Q: What does r2SCAN meta-GGA give for monoclinic La8Co4Ag in C2/m?
A: The magnetisation is 0.012 T and the spin polarisation at Fermi level is 5 %.

Q: What does RPBE give for the (101) surface of orthorhombic LaPd2Ge in Pnma?
A: The adsorption energy of C by RPBE is 3.08 eV, the adsorption energy of CH3 by RPBE is 0.50 eV and the adsorption energy of C less that of CH3 by RPBE is 2.58 eV.

Task: estimate the r2SCAN with spin–orbit coupling result for orthorhombic NiRh2B in Pnma.
Answer: magnetic anisotropy energy 0.014 meV per magnetic atom, magnetic anisotropy field 0.78 T, magnetic hardness parameter 0.92, bound on the energy product 43 kJ/m³ and spin magnetisation 0.47 T

Q: What does r2SCAN meta-GGA give for monoclinic PZT 80/20 in Cm (remark: signs depend on the cell's orientation)?
A: The ions' part of the Pockels coefficient (r11) is 9.05 pm/V, the ions' part of the Pockels coefficient (r53) is 6.37 pm/V, the ions' part of the Pockels coefficient (r33) is -6.64 pm/V, the ions' part of the Pockels coefficient (r42) is -4.93 pm/V, the ions' part of the Pockels coefficient (r23) is -4.63 pm/V and the ions' part of the Pockels coefficient (r31) is 2.91 pm/V.

Task: estimate the r2SCAN meta-GGA result for Li2Sr4Al2Ta2ON8 in P21/c.
Answer: electrons per atom (filled shells, Al 3p) 0.9, band centre from the valence band top (filled shells, Al 3p) -3.15 eV, electrons per atom (filled shells, Ta 5d) 3.0, band centre from the valence band top (filled shells, Ta 5d) -2.90 eV, electrons per atom (filled shells, O 2p) 5.4 and band centre from the valence band top (filled shells, O 2p) -1.96 eV

Q: What does r2SCAN+rVV10 give for triclinic C10H22Cl2N2O4 in P-1?
A: The electrons per atom (filled shells, N 2p) is 3.9, the band centre from the valence band top (filled shells, N 2p) is -6.63 eV, the electrons per atom (filled shells, Cl 3p) is 5.2 and the band centre from the valence band top (filled shells, Cl 3p) is -2.26 eV.

Task: estimate the HSE06 hybrid DFT result for BaIn2Ga2 in I4/mmm.
Answer: calculated band gap 0.00 eV

Task: estimate the r2SCAN meta-GGA result for orthorhombic Hf3SbN in Cmcm.
Answer: bulk modulus 163 GPa

Task: estimate the G0W0 with spin-orbit coupling result for KAlTe2 in I4/mcm.
Answer: calculated band gap 2.93 eV

Task: estimate the r2SCAN+rVV10 result for monoclinic Ag2HgSnSe2S2 in C2.
Answer: density 6.11 g/cm³, energy above competing phases 29 meV/atom and cohesive energy 3.04 eV/atom

Task: estimate the r2SCAN+D3(BJ)-ATM result for monoclinic scandium niobate in C2/m (remark: doubtful: it includes the strain energy of another functional's geometry).
Answer: formation energy -3.36 eV per atom

Q: What does r2SCAN meta-GGA give for monoclinic Ca6SeS5 in C2/m?
A: The nearest neighbours (Ca–S) is 2.82 Å and the nearest neighbours (Ca–Se) is 2.91 Å.

Task: estimate the r2SCAN+rVV10 result for rhombohedral Cs3RbK4I8 in R-3m.
Answer: calculated band gap 4.42 eV

Q: What does DSH give for rhombohedral zinc silicon nitride in R-3m (+1% strain along [11-20], no Poisson relaxation)?
A: The calculated band gap is 3.88 eV.

Q: What does r2SCAN+rVV10 give for monoclinic GaZrBr7 in Pc?
A: The bulk over shear modulus is 2.11, the longitudinal sound speed is 2.04 km/s, the transverse sound speed is 1.10 km/s, the mean sound speed is 1.23 km/s, the Debye temperature is 111 K and the minimum lattice thermal conductivity is 0.22 W/(m K).

Q: What does r2SCAN meta-GGA give for BaCaMg6 in Amm2?
A: The electrons per atom (filled shells, Ba 5p) is 6.0 and the band centre from the Fermi level (filled shells, Ba 5p) is -13.72 eV.

Q: What does r2SCAN meta-GGA give for monoclinic La3CoZn in C2/m?
A: The interband ε2 (3 eV) is 12 and the interband ε2 (5 eV) is 5.6.

Q: What does HSE06 hybrid DFT give for a vacant N site (Va(N)) in trigonal Hf2N2S in P-3m1 (remark: further charges may be stable)?
A: The transition level above valence band (+3/+2) is 0.44 eV, the transition level below conduction band (+3/+2) is 1.33 eV, the transition level above valence band (+2/+1) is 0.59 eV, the transition level below conduction band (+2/+1) is 1.17 eV, the transition level above valence band (+1/0) is 1.75 eV and the transition level below conduction band (+1/0) is 0.01 eV.

Task: estimate the a learned potential result for glassy Si22.2Sc8.5Ta3.4O65.8.
Answer: density 3.083 g/cm³, number density 69.229 atoms/nm³ and mean coordination of the cations 4.504

Q: What does r2SCAN+rVV10 give for P-62m TaN(11-20) on F-43m ScNiBi(100)?
A: The shortest distance across is 1.86 Å.

Task: estimate the r2SCAN meta-GGA result for tetragonal MgBeSi2P4 in I-4 (at T = 600 K).
Answer: frequency below which heat is carried (50%) 87 cm-1 and frequency below which heat is carried (90%) 193 cm-1

Task: estimate the r2SCAN+rVV10 result for Ca2SBr2 in R-3m.
Answer: formation energy -2.36 eV per atom

Q: What does HSE06 hybrid DFT give for LiAlSe2 in R-3m?
A: The calculated band gap is 2.32 eV.
Experiment gives LiAlSe2 (Pna21) a band gap of 3.6 eV (powder, optical band gap).

Task: estimate the r2SCAN meta-GGA result for trigonal Mg3PdAg2 in P-3m1.
Answer: bulk modulus 80 GPa

Q: What does HSE06 hybrid DFT give for the (011) surface of SrMg2O3 in Immm (ending in half a plane of Sr over O, from the bulk band edges)?
A: The surface electron affinity is -0.64 eV.

Task: estimate the r2SCAN+U result for triclinic Li2SrPuCl8 in P-1.
Answer: mean Bader basin volume (Li) 4.1 Å³, mean Bader basin volume (Sr) 19.3 Å³, mean Bader basin volume (Pu) 18.1 Å³ and mean Bader basin volume (Cl) 35.3 Å³

Task: estimate the DFT (PBEsol) result for triclinic W2Mo4AlGa in P1.
Answer: density of states within about 0.4 eV of the Fermi level 0.431 states/eV per atom and energy relative to the Pmmm order -0.971 meV/atom

Q: What does SevenNet-l3i5 (machine-learned potential) give for FePtPdMn in I-4m2 (remark: not the ground state)?
A: The formation energy is -0.25 eV per atom.

Task: estimate the r2SCAN meta-GGA result for orthorhombic PdAu2Ga6 in Immm.
Answer: mean Bader basin volume (Pd) 20.5 Å³, mean Bader basin volume (Au) 24.5 Å³ and mean Bader basin volume (Ga) 16.0 Å³

Task: estimate the r2SCAN meta-GGA result for the (101) surface of Cd2Si2AsP3 in C2.
Answer: surface energy 0.78 J/m²

Q: What does r2SCAN meta-GGA give for hexagonal Sc3IrGa2Al3 in P-62m?
A: The nearest neighbours (Ir–Al) is 2.59 Å, the nearest neighbours (Ga–Al) is 2.60 Å and the nearest neighbours (Sc–Ir) is 2.79 Å.

Task: estimate the r2SCAN meta-GGA result for tetragonal Ti2NbO6 in I41/amd.
Answer: shear modulus 54 GPa and Young's modulus 148 GPa